Crystal  Symmetry  Functional  Average volume per atom [Å³/atom]  experimental value
lithium orthoantimonate  P2/c, No. 13  DFT-PBE  9.8  volume 9.49 Å³/atom (293 K, diffraction)